Simulation summary

| formula | space group | system | experiment | method | remark | result |
|---|---|---|---|---|---|---|
| H4NiO2BrCl | Cm | - | - | GGA-PBE | doubtful | me* 1.69 m0 |
| H5IO3 | P21 | - | - | r²SCAN+D4 | - | magnetic moment 0.00 Bohr magnetons per atom |
| TaSiC2 | P3m1 | - | - | GGA-PBEsol | - | ΔEf 0.10 eV atom⁻¹ |
| FeCoGaGe | F-43m | double counting: fixed, kelvin: 600 | - | PBEsol+DMFT at 600 K with a fixed double counting, paramagnetic | - | PM-state E_gap (DMFT) 0.0 eV; DFT+DMFT mass enhancement factor 1.7; electronic specific heat coefficient γ per formula unit from dynamical mean-field theory 9.6 mJ/(mol K²); maximum persistent local magnetic moment along one axis in the paramagnetic state (DMFT) 0.5 μ_B; largest equal-time local moment ⟨m_z²⟩^(1/2) from dynamical mean-field theory (DMFT) 1.75 μ_B |
| Cs6PtSeI2 | P4mm | - | - | r²SCAN+rVV10 | - | energy relative to the most stable decomposition products 55 meV/atom |
| TaMo | Cmmm | - | - | GGA-PBE | - | computed bandgap energy 0.00 eV |
| LiIr2Zn | P-3m1 | - | - | r²SCAN | - | ρ_calc 13.90 g/cm³; energy relative to the most stable decomposition products 97 meV/atom; cohesive energy of the solid 4.51 eV atom⁻¹; DOS at the Fermi level 0.66 per eV per atom |
| GaTe | R3m | sheet, 1 layer | - | PBE+D3(BJ) | - | cleavage energy Ecl 0.32 J m⁻² |
| K2Mn5Cl12 | P2/m | - | - | r²SCAN+U+rVV10 | - | ρ_calc 2.42 g/cm³ |
| copper(II) tetrachloroaluminate (CuAl2Cl8) | P21/c | - | volume = 26.95 Å³/atom (293 K, diffraction) | r²SCAN+rVV10 | - | volume per atom 25.3 Å³/atom |
| Ta2MoN3 | P-6m2 | - | - | PET-MAD-S 1.6 (machine-learned potential) | - | bulk modulus 269 GPa |
| hcp Hf | P63/mmc | - | volume = 22.35 Å³/atom (diffraction) | PET-MAD-S 1.6 (machine-learned potential) | - | volume per atom 22.5 Å³/atom |
| gallium(III) phosphide (GaP) | - | +0.8% biaxial strain parallel to (001) | - | GFN1-xTB (tight binding) | - | strain energy Es 0.946 meV/atom; mean in-plane stress (negative in compression) 0.832 GPa |
| dicopper oxide (Cu2O) | Pn-3m | +1.5% uniaxial deformation along [001] | unstrained Cu2O (Pn-3m): volume = 12.96 Å³/atom (diffraction) | rigid-ion Morse (force field) | - | volume per atom 13.0 Å³/atom |
| HSQ (H2Si2O3) | R-3 | - | - | r²SCAN+D4 | - | magnetic moment 0.00 Bohr magnetons per atom |
| LuAgTe2 | P-421m | - | - | r²SCAN+rVV10 | - | ΔEf -0.99 eV atom⁻¹ |
| iron trisulfide (FeS3) | Im-3 | - | - | GGA-PBE | - | ρ_calc 4.07 g/cm³; energy relative to the most stable decomposition products 196 meV/atom; cohesive energy of the solid 3.73 eV atom⁻¹; DOS at the Fermi level 0.69 per eV per atom |
| AlMoC2 | P-6m2 | - | - | r²SCAN | doubtful | λ 0.409 |
| alpha-copper(II) orthovanadate | P-1 | - | - | r²SCAN | the magnetic order is undecided | largest local moment 0.66 μ_B |
| CoMoCl5 | C2/m | - | - | GGA-PBE | - | ρ_calc 2.72 g/cm³; energy relative to the most stable decomposition products 20 meV/atom; cohesive energy of the solid 3.43 eV atom⁻¹ |
| β-NaFeO2-type LISe | - | - | - | LDA | - | volume per atom 25.1 Å³/atom |
| tetragonal lead titanium oxide | - | temperature: 300, carriers: holes, doping: 19 | - | r²SCAN's bands with HSE06's correction to the gap (without spin-orbit coupling) | - | computed E_CBM − E_VBM of the bands used 3.21 eV |
| TiAg | P-3m1 | - | - | GGA-PBE | - | density of states within about 0.2 eV of the Fermi energy 0.868 states/eV per atom; average electron speed at the Fermi level 2.412 10⁵ m/s |
| AlB2-type scandium diboride | - | - | resistivity = 55 μΩ cm (293 K, approximate, read from a figure) | GGA-PBEsol | - | ρ(300 K) 7.8 μΩ·cm |